Calculated properties

formula	space group	system	theory	remark	top zone-centre optical mode [cm⁻¹]	experiment
BaGaON	Pca2$_{1}$	-	DFT-r2SCAN	without LO-TO splitting	743	-
ordered PbHg$_{0.5}$Zn$_{0.5}$S$_{2}$	P3m1	-	MACE-MPA-0 (machine-learned potential)	without LO-TO splitting	283	-
Ge5Sn3	P-4m2	-	DFT-r2SCAN	without LO-TO splitting	261	-
CsLaIn2I6	R3	+1.6% biaxial strain in the (0001) plane, other dimensions held	DFT-PBEsol	without LO-TO splitting	127	-
Y$_{3}$NbO$_{7}$	Cmcm	-	DFT-r2SCAN	without LO-TO splitting	905	-
Nb$_{3}$Cr$_{2}$Mo$_{4}$	P$\bar{3}$m1	-	DFT-PBEsol	without LO-TO splitting	266	-
CsVBr$_{3}$	P6$_{3}$/mmc	-	r²SCAN+U+rVV10	without LO-TO splitting	252	-
SrRu$_{2}$O$_{6}$	P6$_{3}$/mcm	-	DFT-PBEsol	without LO-TO splitting	648	SrRu2O6 (layered hexagonal, Ru honeycomb, P-31m): highest zone-centre phonon = 632.5 cm⁻¹ (powder, 300 K, polarized Raman)